r²SCAN run on Hf6ZnSb2 in P-62m finished: mean atomic volume = 21.0 A^3/atom
r²SCAN run on Cd3PCl3 in Pm finished: mean atomic volume = 30.4 A^3/atom; vs experimental value: Cd3PCl3 (P-3m1): volume = 25.71 Å³/atom (diffraction)
r2SCAN+rVV10 run on RbBa2PuBr8 in Pmmm finished: mean atomic volume = 35.9 A^3/atom
r²SCAN run on Sc3NiCu2Zn3 in P-62m, No. 189 finished: mean atomic volume = 15.9 A^3/atom
GFN1-xTB (tight binding) run on ε-Ti2N in P42/mnm, -1% biaxial strain in the (110) plane finished: mean atomic volume = 12.2 A^3/atom; vs experimental value: unstrained Ti2N (P42/mnm): volume = 12.37 Å³/atom (diffraction)
rev-vdW-DF2 run on Ga3AlBAs5 in Imm2, No. 44 finished: mean atomic volume = 21.6 A^3/atom
r²SCAN run on La2PtCu in Amm2, No. 38 finished: mean atomic volume = 25.3 A^3/atom
WC run on MgZn2O3 in P-3m1, No. 164, +0.8% biaxial strain in the (0001) plane finished: mean atomic volume = 9.7 A^3/atom
r²SCAN run on LiFeAu2Al2 in P-3m1, No. 164 finished: mean atomic volume = 15.0 A^3/atom
r²SCAN run on Rh2AlPb in P4/mmm, No. 123 finished: mean atomic volume = 16.0 A^3/atom
r²SCAN run on Sc3ZrP3 in P2_13, No. 198 finished: mean atomic volume = 17.8 A^3/atom
r2SCAN+rVV10 run on Sn in Pm-3m, No. 221 finished: mean atomic volume = 28.1 A^3/atom; vs experimental value: Sn (I41/amd): volume = 27.06 Å³/atom (298 K, diffraction)